Calculated properties

Task: estimate the MACE-MPA-0 (machine-learned potential) result for zinc-blende CdTe (F-43m) (+2.4% uniaxial strain along [110]).
Answer: average volume per atom 37 Å³ per atom
Experimentally, unstrained CdTe (F-43m) has a volume of 34.01 Å³/atom (diffraction).

Q: What does rev-vdW-DF2 give for rhombohedral magnesium selenite (R-3, no. 148)?
A: The crystallographic density Dx is 3.80 g/cm3 and the E_hull (compound itself excluded from the hull) is 31 meV/atom.